DFT results

- TiNbSi in P-62m: r2SCAN meta-GGA density ρ 5.75 g/cm3, crystal binding energy relative to isolated atoms 5.83 eV/atom, density of states at the Fermi energy 0.867 per eV per atom
- NaMnMoN3 in Cc: r2SCAN meta-GGA maximum altermagnetic spin splitting 0.24 eV, average altermagnetic spin splitting 0.070 eV, energy of the lowest non-altermagnetic order relative to the lowest altermagnetic order 2.0 meV per magnetic atom
- K2Cr2NF5 in P4/mmm: r2SCAN+U density ρ 3.83 g/cm3
- rock salt lead monoselenide in Fm-3m: DFT (PBE) volume per atom 29.9 Å^3/atom; vs observed: volume = 28.45 Å³/atom (120 K, diffraction)
- Ca3Zn5Ge in Ima2: r2SCAN meta-GGA density ρ 4.67 g/cm3, energy relative to competing phases 7 meV atom⁻¹, crystal binding energy relative to isolated atoms 2.36 eV/atom, density of states at the Fermi energy 0.42 per eV per atom
- Li2UMo2O10 in P-1: r2SCAN meta-GGA net magnetization 0.00 μB/atom
- RbCrCl3 in P4/mbm, double counting: following, kelvin: 600: PBEsol+DMFT at 600 K, paramagnetic DMFT band gap in the paramagnetic phase 0.8 eV, maximum persistent local magnetic moment along one axis in the paramagnetic state (DMFT) 3.9 μB, maximum instantaneous local moment along a single axis (DMFT) 3.99 μB
- HoBi in Fm-3m: r2SCAN meta-GGA (remark: 4f moments left out) net magnetization 0.00 μB/atom
- Sc3Rh5B2 in P4/mbm: DFT (PBE) density ρ 7.95 g/cm3, energy relative to competing phases -42 meV atom⁻¹, crystal binding energy relative to isolated atoms 6.23 eV/atom, density of states at the Fermi energy 0.38 per eV per atom
- Mg3LiAu2 in P-3m1: MACE-MPA-0 (machine-learned potential) compression modulus 57 GPa
- CoCr2O7 in C2: DFT (PBE) volume per atom 13.5 Å^3/atom
- ordered In0.5Al0.5N in R-3m, -1% biaxial strain in the (0001) plane: DFT (PBEsol) lattice parameter a 3.045 Å, c 15.34 Å, density ρ 6.869 g/cm3, mean NN distance 2.127 Å, shortest center-to-vertex distance in the Al coordination polyhedron 2.076 Å, distance from Al to its farthest first-shell neighbor 2.076 Å